DFT results

- YBO2Se (Cmc2_1), under uniaxial strain of -1.2% in the [010] direction: WC calculated E_g 2.27 eV; vs measured: unstrained YBO2Se (Cmc21): band gap = 3.45 eV (optical)
- Ba2ZnAl2 (Immm), (010) surface, 13.7 Å film: DFT-HSE06 calculated E_g 0.00 eV
- tantalum heminitride (P-31m): optPBE-vdW calculated E_g 0.00 eV; vs measured: Ta2N (phase not stated): band gap = 0 eV (metallic, no gap)
- SrPt2AlSn (P4/nmm): DFT-r2SCAN calculated E_g 0.00 eV